Crystal; Symmetry; Case; Functional; Remark; Result; experiment
Mn3Ta–a-Al2O3 interface; -; -; r2SCAN; a learned potential made the glass; "work function of the parted electrode 4.009 eV; unrelaxed work of separation 2.667 J/m²"; -
P63/mmc AuSn(10-11) on P213 RuSi(100); -; -; r2SCAN+rVV10 with HSE06 band edges; this method failed a lab check: a barrier's change between two metals on one substrate; electron barrier 0.426 eV; -
Fr3PdF5; P4/mbm; -; HSE06; -; computed band gap 4.68 eV; -
Zn2GaO2N; Cmc21; -; r2SCAN+rVV10; -; formation energy -1.33 eV per atom; -
cubic ZrPdCuZn intermetallic; F-43m, cubic; -; r2SCAN; -; "electrons per atom (filled shells, Zr 4d) 3.3; band centre from the Fermi level (filled shells, Zr 4d) -2.44 eV; electrons per atom (filled shells, Pd 4d) 9.3; band centre from the Fermi level (filled shells, Pd 4d) -3.65 eV; electrons per atom (filled shells, Cu 3d) 9.7; band centre from the Fermi level (filled shells, Cu 3d) -3.27 eV"; -
monoclinic Ca2ScTaN4 (calcium scandium tantalum nitride); P2/m, monoclinic; -; r2SCAN; -; "electrons per atom (filled shells, Sc 3d) 1.4; band centre from the valence band top (filled shells, Sc 3d) -2.52 eV; electrons per atom (filled shells, Ta 5d) 2.7; band centre from the valence band top (filled shells, Ta 5d) -3.70 eV; electrons per atom (filled shells, N 2p) 4.4; band centre from the valence band top (filled shells, N 2p) -2.55 eV"; -
rhombohedral C1 Ge1 V2; R-3m, rhombohedral; -; HSE06; -; computed band gap 0.00 eV; C1 Ge1 V2 (MAX phase, P63/mmc): band gap 0 eV (a metal, no gap)
MgZn2Ga6; C2/c; -; r2SCAN; -; states at the Fermi level 0.27 per eV per atom; -
rhombohedral Pt5Sn intermetallic; R32, rhombohedral; -; r2SCAN; -; "reflectance (450 nm) 54 %; reflectance (550 nm) 60 %; reflectance (633 nm) 64 %; reflectance (650 nm) 65 %"; -
hexagonal PtAg intermetallic; P-6m2, hexagonal; -; PET-OMAD-S (machine-learned potential); -; formation energy -0.02 eV per atom; -
cubic LiCaZrAu intermetallic; F-43m, cubic; -; PET-MAD-S 1.6 (machine-learned potential); -; volume 20.9 Å³ per atom; -
monoclinic Al1 H2 Na3 O9 P2; C2/m, monoclinic; -; r2SCAN; -; "rms displacement along one axis at 0 K (Na) 0.072 Å; rms displacement along one axis at 0 K (Al) 0.045 Å; rms displacement along one axis at 0 K (H) 0.132 Å; rms displacement along one axis at 0 K (P) 0.041 Å; rms displacement along one axis at 0 K (O) 0.059 Å"; -
P-4m2 Si3Ge(112) [diamond structure (110)] on F-43m GaSb(110); -; -; r2SCAN+rVV10; -; "work of separation 1.50 J/m²; shortest distance across 2.37 Å"; -
orthorhombic VAl intermetallic; Pmma, orthorhombic; -; PBEsol; -; formation energy -0.20 eV per atom; -
tetragonal LaFeGe3 (lanthanum iron germanide); I4mm, tetragonal; -0.75% (001) biaxial strain; SevenNet-0 (machine-learned potential); -; volume 19.0 Å³ per atom; unstrained LaFeGe3 (I4mm): volume 19.01 Å³/atom (295 K, diffraction)
NdScO3(001) [Pnma] deposited on CuInS2(110) [I-42d], coincidence cell 2; -; -; r2SCAN+rVV10 with HSE06 band edges; 4f levels left out; "valence offset (film less substrate) -1.87 eV; conduction offset (film less substrate) 3.06 eV"; -
monoclinic ordered HfSe1.5S1.5; Pm, monoclinic; -; r2SCAN+rVV10; -; "energy above hull 63 meV/atom; cohesive energy 5.09 eV/atom; density 6.39 g/cm³; formation energy with spin-orbit coupling -1.245 eV/atom"; -
orthorhombic Am1 K3 O7 Si2; Cmcm, orthorhombic; -; r2SCAN; One compound that might be among its lowest competing phases, KAm9Si6O26 (structure by analogy, space group P3, with 42 atoms in its primitive cell), went uncalculated, so the energy above the hull may be too low; energy above hull 6 meV/atom; -
elpasolite Rb2KGaF6; Fm-3m, cubic; -; r2SCAN; -; bulk modulus 43 GPa; -
monoclinic SmAg2Zn intermetallic; C2/c, monoclinic; -; PBEsol; -; magnetic moment 1.49 μB per atom; -
Pb4CdSTe4; R3m; +1.2% shear strain between [11-20] and [1-100]; PBEsol; without LO-TO splitting; highest zone-center phonon 187 cm⁻¹; -
La6SbO12; R-3; -; HSE06; -; computed band gap 0.00 eV; -
ZnPt3O6; Cmmm; (021) surface; r2SCAN; -; surface energy 1.36 J/m²; -
a-Sn0.13Se0.87; -; -; r2SCAN+rVV10; a learned potential made the glass; "electronic dielectric constant 7.89; static dielectric constant 10.9"; -
cubic B1 N3 Zr4; Pm-3m, cubic; -; r2SCAN; -; "resistivity at 300 K of a square wire 8 nm wide in r2SCAN, with any correction for spin-orbit coupling 34.9 μΩ cm; Drude lifetime of the electrons at 300 K in r2SCAN, with any correction for spin-orbit coupling 7.3 fs; phonon-limited resistivity at 77 K by Ziman's formula in r2SCAN, with any correction for spin-orbit coupling 2.11 μΩ cm; plasma energy in r2SCAN, with any correction for spin-orbit coupling 5.38 eV; rise of the phonon-limited resistivity with temperature at 300 K in r2SCAN, with any correction for spin-orbit coupling 0.441 % per K; ratio of the highest to the lowest resistivity by direction in r2SCAN, with any correction for spin-orbit coupling 1.00"; -
rhombohedral Th2IrAu intermetallic; R-3m, rhombohedral; -; r2SCAN; -; formation energy -0.91 eV per atom; -
Sr3TaO5; P3; -; r2SCAN; the magnetic order is undecided; magnetic moment 0.04 μB per atom; -
orthorhombic CaGe (calcium germanide); Cmcm, orthorhombic; -; r2SCAN; -; "quadrupole coupling size (Ge) 55.1 MHz; highest NQR line (Ge) 8.90 MHz"; -
monoclinic Al2 Ca4 O11 Si2; C2, monoclinic; nitrogen on the oxygen site (NO), direct coordinates 0.02 0.79 0.75, Wyckoff symbol 4c; r2SCAN with HSE06 band edges; -; "transition level above valence band (+1/0) 0.90 eV; transition level below conduction band (+1/0) 5.67 eV; transition level above valence band (0/-1) 1.81 eV; transition level below conduction band (0/-1) 4.76 eV"; -
tetragonal Cu6NbVSe8 (copper niobium vanadium selenide); P-42m, tetragonal; -; r2SCAN; -; "energy above hull 0.0 meV/atom; cohesive energy 4.01 eV/atom; density 5.41 g/cm³"; -
cubic Rb2AgRhF6 (rubidium silver rhodium fluoride); Fm-3m, cubic; -; PBEsol; doubtful; "mean electronic relative permittivity 3.604; long-wavelength refractive index (mean over directions) 1.899"; -
orthorhombic As2 O1 Se1 Sr5; Cmc21, orthorhombic; at a temperature of 300 K; r2SCAN+rVV10; -; "lattice thermal conductivity (a) 2.0 W/(m K); lattice thermal conductivity (b) 0.93 W/(m K); lattice thermal conductivity (c) 0.93 W/(m K)"; -